DFT results

Nb2Rh2GaSb in I-42d was studied in r2SCAN, where its average volume per atom equals 18.6 Å³/atom.
Within HSE06, BaMgRu2O8 in P-3 is found to have a calculated E_g^dir of 2.62 eV.
Within DD-RSH-CAM with spin-orbit coupling, Bi2CdS4 in C2/m (on the r2SCAN+rVV10 structure) is found to have a calculated electronic band gap of 1.59 eV.
boron thiophosphate (BPS4) in I222 was studied in r2SCAN+rVV10, where its K/μ equals 2.04, its v_l equals 3.88 km s⁻¹, its transverse sound velocity equals 2.11 km s⁻¹, its average sound velocity equals 2.36 km s⁻¹, its Debye temperature θ_D equals 252 K and its κ_L,min equals 0.58 W/(m·K).
Within r2SCAN+rVV10 with HSE06 band edges, the monoclinic ScAl3N4 (010) [wurtzite (11-20)]/orthorhombic germanium monosulfide (001) heterojunction is found to have a valence band step from the substrate to the film of -1.62 eV and a conduction band step from the substrate to the film of 1.74 eV.
An excess electron self-trapped as a small polaron in CaIr2P2 in P3_221 was studied in r2SCAN (remark: no self-trapped carrier was found), where its polaron binding energy equals 0.00 eV.
Within HSE06+SOC, hole-type charge carriers in stannite-type CuZn2GaSe4 is found to have a largest ratio of power factor to scattering time at 300 K with a thermopower of at least 100 μV/K in magnitude of 7.4 ×10¹⁰ W/(m K² s).
PtSn2Bi2Se2 in C2/m was studied in r2SCAN+rVV10, where its bulk modulus K equals 35 GPa.
tetragonal AIS was studied in HSE06, where its average volume per atom equals 24.8 Å³/atom. As measured, it has a volume of 24.16 Å³/atom (diffraction).
ordered CuIn0.5Al0.5Se2 in I-4 was studied in DD-RSH-CAM with spin-orbit coupling, where its calculated bandgap difference (lowest direct − fundamental, DD-RSH-CAM) equals 0.00 eV.
Within r2SCAN, barium dimolybdate (BaMo2O7) in P-1 is found to have a calculated E_g^dir of 3.53 eV.
Within r2SCAN, Ba4Ir3NbO12 in R-3m is found to have an electron DOS mass m_de of 0.84 m_0, a CB effective density of states at 300 K of 1.9e+19 cm⁻³, a splitting between the lowest and second-lowest conduction bands of 1.91 eV, a hole effective mass m_h* of 2.3 m_0, a density-of-states mass m_d* for holes of 4.7 m_0 and an effective DOS N_v (T = 300 K) of 2.6e+20 cm⁻³.
Within r2SCAN, Y2InC in R-3m is found to have a real dielectric function ε_1(633 nm) of 2.0 and an imaginary part of the dielectric function at 633 nm of 9.0.
SrBePH in P3m1 was studied in MACE-MPA-0 (machine-learned potential), where its elastic stiffness constant C44 equals 49.15 GPa, its Voigt-Reuss-Hill Poisson ratio ν_VRH equals 0.206, its polycrystalline P-wave velocity equals 6.078 km s⁻¹, its transverse wave speed c_T in a polycrystalline solid equals 3.700 km s⁻¹ and its elastic Debye temperature θ_D equals 489.0 K.
a trigonal Sb2Te (0001) contact to rhombohedral KLaO2 (10-14), lattice match 2 was studied in r2SCAN+rVV10 with HSE06 band edges (remark: this method failed a lab check: a barrier's change between two metals on one substrate), where its Φ_Bn equals 3.88 eV and its Φ_Bp equals 1.25 eV.
Within r2SCAN+rVV10, C6H8MnN10O2 in Aea2 is found to have a vibrational Helmholtz energy A_vib at 50 K of 186 meV per atom, a vibrational Helmholtz energy A_vib at 100 K of 185 meV per atom, a vibrational Helmholtz energy A_vib at 200 K of 179 meV per atom, a vibrational Helmholtz energy A_vib at 298 K of 169 meV per atom, a vibrational Helmholtz energy A_vib at 600 K of 118 meV per atom and a vibrational Helmholtz energy A_vib at 1000 K of 11 meV per atom.
Within r2SCAN, Pd9Cu2Bi in P4/mmm (remark: metallic, and in good metals electrons carry most of the heat) is found to have a K/μ of 4.30, a v_l of 4.27 km s⁻¹, a transverse sound velocity of 1.80 km s⁻¹, an average sound velocity of 2.03 km s⁻¹, a Debye temperature θ_D of 245 K and a κ_L,min of 0.71 W/(m·K).
Within r2SCAN, Mg2Pd4In3 in P-3m1 is found to have a 4d-projected local density of states at the Fermi level per eV per palladium atom of 0.22, a 5s-projected local density of states at the Fermi level per eV per indium atom of 0.081 and a 5p-projected local density of states at the Fermi level per eV per indium atom of 0.44.
Sc5RuAl4 in P4/mmm was studied in r2SCAN, where its 3d-projected local density of states at the Fermi level per eV per scandium atom equals 0.51, its 4d-projected local density of states at the Fermi level per eV per ruthenium atom equals 0.15 and its 3p-projected local density of states at the Fermi level per eV per aluminum atom equals 0.17.
a NiAs-type rhodium monotelluride (10-10)/tetragonal chromium dioxide (110) stack was studied in r2SCAN+rVV10, where its work of separation equals 0.72 J/m², its d_min (film–substrate) equals 1.92 Å and its Φ(film) − Φ(substrate) equals -1.28 eV.
Within r2SCAN+SOC, conduction electrons in Cs2PdAs2 in Cmcm (remark: The undoped crystal's own electrons and holes change the coefficient by 10 μV/K or more up to 10¹⁹ per cm³ at 900 K, and the second set's often at heavier doping and lower temperature too. Those values hang on the gap, and on giving electrons and holes the same relaxation time. r2SCAN usually makes a gap too narrow. HSE06 gives these bands a gap of 1.40 eV) is found to have a thermopower S with 1e+18 carriers/cm³ at 300 K of -593 uV/K, a thermopower S with 1e+19 carriers/cm³ at 300 K of -396 uV/K, a thermopower S with 1e+20 carriers/cm³ at 300 K of -210 uV/K and a thermopower S with 1e+21 carriers/cm³ at 300 K of -68 uV/K.
Within r2SCAN with HSE06 band edges, La vacancy in Ba2LaSbO6 in R-3 (in the growth that favours it most) is found to have a formation energy (charge +1, Fermi level at VBM) of 2.59 eV, a formation energy (charge 0, Fermi level at VBM) of 3.91 eV and a formation energy (charge -3, Fermi level at VBM) of 8.21 eV.
The (10-11) surface of Ba5Bi3 in P63/mcm (ending in half a plane of Ba over Bi, Ba, BaBi, Ba, Bi, 2 Ba and Bi, from the bulk band edges) was studied in HSE06, where its conduction band minimum below the vacuum level equals 2.64 eV.
a cubic iron (110)/cubic magnesium aluminate (110) stack was studied in r2SCAN+rVV10 (remark: this method failed a lab check: work of separation), where its work of separation equals 1.61 J/m².